Computed values

Y4TeSe5 [C2/m] was studied in r²SCAN+rVV10, where its electric field gradient Vzz at Te equals -6.75 ×10²¹ V/m² and its EFG asymmetry parameter η at the Te site equals 0.97.
Within r²SCAN+rVV10 with HSE06 band edges, NaLuS2 (10-14) (R-3m) with a Bi2In4S9 (100) (P2_1/m) overlayer is found to have a ΔEv (Bi2In4S9 relative to NaLuS2) of -1.10 eV and a ΔEc (Bi2In4S9 relative to NaLuS2) of -2.05 eV.
P-site C (C_P) in Ca3AlP3 [No. 62] (Wyckoff site 4c, atomic coordinates 0.04, 0.25, 0.35) was studied in r²SCAN with HSE06 band edges (remark: further charges may be stable), where its no. of unpaired electrons for defect charge 0 equals 1 and its no. of unpaired electrons for defect charge -1 equals 0.00.
Within r²SCAN+U, Ce3NpO8 [No. 166] is found to have a NN Np–O separation of 2.34 angstrom and a NN Ce–O separation of 2.35 angstrom.
Sr2Au3P [No. 69] was studied in DFT-r2SCAN, where its NN Au–P separation equals 2.46 angstrom and its NN Sr–Au separation equals 3.28 angstrom.
NpSeBr [No. 59] was studied in DFT-HSE06, where its computed VBM–CBM gap equals 2.38 eV.
erythrosiderite (K2FeCl5·H2O) was studied in r²SCAN+U (remark: without LO-TO splitting), where its highest optical phonon frequency at Γ equals 3496 cm⁻¹.
Within r²SCAN+rVV10, SiC2N4 (100) (Pn-3m) on top of MgO (100) (Fm-3m) is found to have a work of separation W_sep of 1.27 J/m^2, a d_min (film–substrate) of 1.67 angstrom and an interfacial dipole energy of 3.45 eV.
SrSc2S4 [No. 11] was studied in DFT-r2SCAN, where its calculated density equals 2.98 g/cm^3 and its cohesion energy equals 5.40 eV per atom.
NbMoSn4 [I4/mcm] was studied in DFT-HSE06, where its density of states N(E) averaged over approximately EF ± 0.4 eV equals 0.447 states/eV per atom, its Voigt–Reuss–Hill shear modulus equals 73.41 GPa, its Young's modulus E in the Hill approximation equals 183.2 GPa, its elastic stiffness coefficient c11 equals 211.7 GPa, its elastic stiffness coefficient c12 equals 62.83 GPa and its elastic stiffness coefficient c13 equals 72.26 GPa.
Within DFT (LDA), CaAg2In [No. 225] is found to have a density of states N(E) averaged over approximately EF ± 0.2 eV of 0.426 states/eV per atom and a mean carrier speed at the Fermi energy of 7.947 10⁵ m/s.
Within DFT-HSE06, CdCo3Ge2 [P6/mmm] is found to have a computed VBM–CBM gap of 0.00 eV.
Within DFT-r2SCAN, La2Ga4O9 [No. 55] (remark: has imaginary modes) is found to have a high-frequency dielectric constant ε∞ of 3.89, a refractive index n of 1.97, a Δn of 0.040, a reflectivity below the band gap of 0.107, an electronic polarizability αe of 23.2 Å³ per formula unit and a maximum polar LO phonon wavenumber of 904 cm⁻¹.
The dilute limit of Ca doping in Fe2Al3Si3 [No. 14] was studied in DFT-r2SCAN (remark: it replaces Al; with a chemical potential of -0.04 eV for the replaced atom), where its E_sol relative to the pure solute element equals 0.94 eV.
In the lab, Li7O2Br3 (I4/mmm) shows a volume of 14.66 Å³/atom (diffraction). Within DFT-r2SCAN, Ruddlesden–Popper antiperovskite Li7O2Br3 is found to have a V/N of 13.8 A^3/atom.
Within r²SCAN+rVV10 with HSE06 band edges, MgF2 (101) (P4_2/mnm) with a CdCN2 (01-12) (R-3m) overlayer is found to have a ΔEv (CdCN2 relative to MgF2) of 4.34 eV and a ΔEc (CdCN2 relative to MgF2) of -1.70 eV.